We ran HSE06 on trigonal BaMnO6Pu (space group P-31c) and found that its calculated E_gap is 2.6 eV.
We ran r2SCAN on tetragonal ordered Ba0.8Ca0.2Te (space group I4/mmm) and found that its calculated E_gap is 1.9 eV.
We ran r2SCAN+rVV10 on trigonal CuSe (space group P-3m1) (ISPIN = 1) and found that its calculated E_gap is 0.0 eV.
When CsHoCoSe3 (space group Cmcm) is calculated with HSE06 (remark: 4f levels left out), the calculated E_gap is 2.2 eV.
We ran HSE06 on triclinic C2H8Cl2N4O2Zn (space group P-1) and found that its calculated E_gap is 6.5 eV.
Experimentally, Ba2BiO6Ta (R-3) has a band gap of 3.2 eV (film, 40 nm, optical absorption). We ran HSE12 on rhombohedral Ba2BiO6Ta (space group R-3) (+3.6% shear deformation between [1-100] and [0001]) and found that its calculated E_gap is 3.9 eV.
We ran HSEsol on tetragonal Pt4Si(100) surface (space group P4/nmm) (film thickness 5.9 Å) and found that its calculated E_gap is 0.0 eV.
When KGe (space group I41/acd) is calculated with HSE06, the calculated E_gap is 1.5 eV.
When rhombohedral RhTa2V3 (space group R-3m) is calculated with OFR2, the calculated E_gap is 0.0 eV.
We ran r2SCAN on tetragonal AuRh3Y4 (space group P4/mmm) and found that its calculated E_gap is 0.0 eV.
We ran HSE06 on tetragonal Ni5Ru4 (space group I4/mmm) and found that its calculated E_gap is 0.0 eV.
We ran r2SCAN+D4 on orthorhombic As4Se3 (space group Pnma) and found that its calculated E_gap is 1.6 eV.
We ran HSE06 on monoclinic Cl4I2PuRb2 (space group C2/m) and found that its calculated E_gap is 2.0 eV.
When monoclinic Al4As3Ga2P3 (space group Pm) ((001) biaxial strain, ε = -0.5%) is calculated with HSE06@PBE, the calculated E_gap is 1.9 eV.
When Al3Te3I (space group Pnma) is calculated with HSE06, the calculated E_gap is 2.5 eV.
We ran PBEsol on triclinic ordered Ba2HgAs0.5P1.5 (space group P1) (44% unlike-species pairs, P1 ordering) (remark: doubtful: it relaxed to a cell whose proportions differ from the given one's by over 8%) and found that its calculated E_gap is 0.3 eV.
We ran r2SCAN on tetragonal Al3CaFe2 (space group P4/mmm) (+3.38% shear deformation between [110] and [001]) and found that its calculated E_gap is 0.0 eV.
We ran r2SCAN on monoclinic ordered ZrSi1.25Ge0.75 (space group Cm) and found that its calculated E_gap is 0.0 eV.
We ran HSE06 on trigonal Au3Ca2In2Pd (space group P3m1) (+2% biaxial (0001) strain at constant perpendicular cell length) and found that its calculated E_gap is 0.0 eV.
We ran HSE06 on orthorhombic Hf3O8Sn (space group Immm) and found that its calculated E_gap is 4.5 eV.
We ran HSE06 on Na4ZnFeO6 (space group C2) and found that its calculated E_gap is 1.1 eV.
When monoclinic Np2Rb3S6Sc (space group C2/m) is calculated with HSE06, the calculated E_gap is 1.4 eV.
As measured, Ni3Sn (P63/mmc) has a band gap of 0 eV (metallic, no gap). When D019 Ni3Sn is calculated with PBEsol, the calculated E_gap is 0.0 eV.
We ran HSE12s on orthorhombic AlP3Si(001) surface (space group Pnma) (film thickness 6.1 Å) and found that its calculated E_gap is 1.8 eV.